With r2SCAN, we obtain for tetragonal intermetallic TiFe12 in I4/mmm, tetragonal a distance to the convex hull of 111 meV per atom, a cohesion energy of 4.61 eV/atom, a density of states at the Fermi level of 0.52 per eV per atom, a bare electronic specific heat coefficient γ of 15.9 mJ/(mol K²) and a D_calc of 7.28 g/cm^3.

With r2SCAN, we obtain for tetragonal Ga2CuIr2CoHf2 in P-4m2, tetragonal a distance to the convex hull of 61 meV per atom, a cohesion energy of 5.79 eV/atom, a density of states at the Fermi level of 0.40 per eV per atom, a bare electronic specific heat coefficient γ of 7.60 mJ/(mol K²), a D_calc of 13.81 g/cm^3 and a SOC-corrected formation energy of -0.634 eV/atom.

With PBEsol+DMFT, we obtain for cubic intermetallic ZrTiCo2 in Fm-3m, cubic an electronic specific heat coefficient of 20.096 mJ/(mol K²).

With r2SCAN, we obtain for cubic copper indium oxide (Cu6InO8) in Fm-3m, cubic a vibrational entropy at 50 K of 16 J/(mol K), a vibrational entropy at 100 K of 66 J/(mol K), a vibrational entropy at 200 K of 184 J/(mol K), a vibrational entropy at 298 K of 290 J/(mol K), a vibrational entropy at 600 K of 516 J/(mol K) and a vibrational entropy at 1000 K of 700 J/(mol K).

Calculations on CrFe7Be15Si in R3m (double counting: fixed, bands: r2scan, kelvin: 600) with r2SCAN+DMFT at 600 K with a fixed double counting yield a magnetic-ion contribution to the states at the poorer edge of the DMFT gap (0 if there is no gap or a wide band sets it) of 0.00 % and an electronic heat capacity coefficient by DMFT of 110 mJ/(mol K²).

With r2SCAN, we obtain for TiP-type HfAs a heat capacity at constant volume (50 K) of 16.0 J/(mol K), a heat capacity at constant volume (100 K) of 32.8 J/(mol K), a heat capacity at constant volume (200 K) of 44.2 J/(mol K), a heat capacity at constant volume (298 K) of 47.2 J/(mol K), a heat capacity at constant volume (600 K) of 49.2 J/(mol K) and a heat capacity at constant volume (1000 K) of 49.6 J/(mol K).

With a learned potential, harmonic, at constant volume, on a structure that the potential relaxed and DFT didn't, we obtain for monoclinic lead manganese oxide (PbMn4O8) in C2/m, monoclinic a lattice specific heat Cv at 298 K (harmonic phonons, ML potential) of 251 J/(mol K).

Calculations on Sr2Cu2O5 in Ima2 with r2SCAN yield a distance to the convex hull of 110 meV per atom, a cohesion energy of 4.55 eV/atom, a density of states at the Fermi level of 0.23 per eV per atom, a bare electronic specific heat coefficient γ of 4.95 mJ/(mol K²) and a D_calc of 5.43 g/cm^3.

Calculations on orthorhombic tantalum rhenium silicide (TaReSi) in Ima2, orthorhombic with r2SCAN yield a distance to the convex hull of 0.0 meV per atom, a cohesion energy of 7.27 eV/atom, a density of states at the Fermi level of 0.27 per eV per atom, a bare electronic specific heat coefficient γ of 1.89 mJ/(mol K²), a D_calc of 14.71 g/cm^3 and a SOC-corrected formation energy of -0.533 eV/atom. As measured, it has a Sommerfeld coefficient of 5.37 mJ/(mol K²) (below 15 K, from the heat capacity, on a polycrystal).

With r2SCAN+rVV10, harmonic, at constant volume, we obtain for monoclinic P12O25 in P21/m, monoclinic a Cv (r2SCAN, harmonic, T = 298 K) of 566 J/(mol K).

Calculations on half-Heusler IrZrSb with PET-OMAD-S (machine-learned potential) yield a frequency of the lowest Γ-point optical mode (negative values denote imaginary frequencies) of 161.7 1/cm, a mean coefficient of linear thermal expansion at room temperature of 4.226 ppm/K, a thermodynamic Grüneisen parameter γth at room temperature of 1.056, a Cp (300 K) of 71.67 J/(mol K) and an entropy S at T = 298.15 K of 106.62 J/(mol K).

Calculations on cubic intermetallic ZrTiIr6 in Fm-3m, cubic (+1.6% axial strain in the [001] direction) with PBEsol+DMFT yield an electronic specific heat coefficient of 12.368 mJ/(mol K²).

Calculations on tetragonal manganese iron boride (Mn2FeB2) in P4/mbm, tetragonal with r2SCAN, harmonic, at constant volume yield a Cv (r2SCAN, harmonic, T = 298 K) of 95.0 J/(mol K).

Calculations on hexagonal titanium iron gallium germanide (Ti3Fe3GaGe2) in P-62m, hexagonal (double counting: fixed, bands: pbesol, kelvin: 600) with PBEsol+DMFT at 600 K with a fixed double counting yield a magnetic-ion contribution to the states at the poorer edge of the DMFT gap (0 if there is no gap or a wide band sets it) of 0.00 % and an electronic heat capacity coefficient by DMFT of 52.2 mJ/(mol K²).

With PBEsol+DMFT, we obtain for a two-dimensional crystal of trigonal nickel diselenide (NiSe2) in P-3m1, trigonal (3-layer) an electronic specific heat coefficient of 4.608 mJ/(mol K²).

With r2SCAN, we obtain for cubic Ti3Zn2O8 a 300 K volume of 11.41 Å³ per atom, a density at room temperature of 4.51 g/cm^3, a B_static of 140 GPa, a bulk modulus K at T = 0 K of 138 GPa, a bulk modulus K at room temperature of 137 GPa and an isobaric heat capacity at room temperature of 244 J/(mol K). In the lab, it shows a density of 4.52 g/cm³ (ordered spinel, X-ray density).

With PBEsol+DMFT, we obtain for tetragonal intermetallic WCu6Ni in P4/mmm, tetragonal an electronic specific heat coefficient of 16.960 mJ/(mol K²).

With PBEsol+DMFT, we obtain for tetragonal intermetallic Sc4CoAg3 in P4/mmm, tetragonal an electronic specific heat coefficient of 19.064 mJ/(mol K²).

Calculations on tetragonal niobium chromium nitride (NbCrN) in P4/nmm, tetragonal with PBEsol+DMFT yield an electronic specific heat coefficient of 2.976 mJ/(mol K²).

With PBEsol+DMFT, we obtain for WPd3Cu2 in P4/mmm an electronic specific heat coefficient of 8.778 mJ/(mol K²).

Calculations on tetragonal intermetallic Ca2Pd3ZnSn4 in P-4m2, tetragonal with r2SCAN yield a distance to the convex hull of 59 meV per atom, a cohesion energy of 3.71 eV/atom, a density of states at the Fermi level of 0.42 per eV per atom, a bare electronic specific heat coefficient γ of 9.9 mJ/(mol K²), a D_calc of 6.99 g/cm^3 and a SOC-corrected formation energy of -0.605 eV/atom.

With r2SCAN+rVV10, we obtain for amorphous silicon boron zirconium oxide (B/(Si+B+Zr) = 0.3, Zr/(Si+B+Zr) = 0.09) (remark: a learned potential made the glass) a S_vib(300 K) of 1.77 k_B per atom and a ZPE of 108 meV per atom.

With r2SCAN, harmonic, we obtain for Hf7Ti(CN2)16 in C2 an upper-to-lower edge frequency ratio of the lowest phonon band gap (r2SCAN, 1 if no gap) of 1.02, a zero-point energy (r2SCAN) of 112.9 meV per atom and a lattice vibrational entropy (r2SCAN, T = 298 K) of 1014 J/(mol K).

Calculations on AgMn2GeTe4 in I-42m with r2SCAN+rVV10 yield a vibrational entropy at 50 K of 79.2 J/(mol K), a vibrational entropy at 100 K of 167.2 J/(mol K), a vibrational entropy at 200 K of 286.4 J/(mol K), a vibrational entropy at 298 K of 362.4 J/(mol K), a vibrational entropy at 600 K of 499.2 J/(mol K) and a vibrational entropy at 1000 K of 600.8 J/(mol K).